{"formula": "NbVSi2As2", "sg": "P4mm", "xc": "r²SCAN", "number of 4d electrons per niobium atom in filled states": 4.5, "E_F-referenced center of mass of the occupied Nb 4d partial DOS [eV]": -3.06, "number of 3d electrons per vanadium atom in filled states": 4.1, "E_F-referenced center of mass of the occupied V 3d partial DOS [eV]": -2.24, "number of 3p electrons per silicon atom in filled states": 2.8, "number of 4s electrons per arsenic atom in filled states": 1.6}
{"formula": "MgAg12Al3", "sg": "P4/mmm", "xc": "r²SCAN", "partial DOS of Ag 4d states at E_F per eV and Ag atom": 0.049, "partial DOS of Al 3p states at E_F per eV and Al atom": 0.58}
{"formula": "Mg3Ni2Si", "sg": "Fd-3m", "xc": "r²SCAN", "bulk modulus [GPa]": 98}
{"formula": "SrCaSiB2O7", "sg": "Cmm2", "case": "ion: Mn2+", "xc": "a hybrid's calculation of manganese's light (HSE06 ΔSCF on r2SCAN+U's structure, scaled to measurement)", "E_em(Mn²⁺) [eV]": 2.09}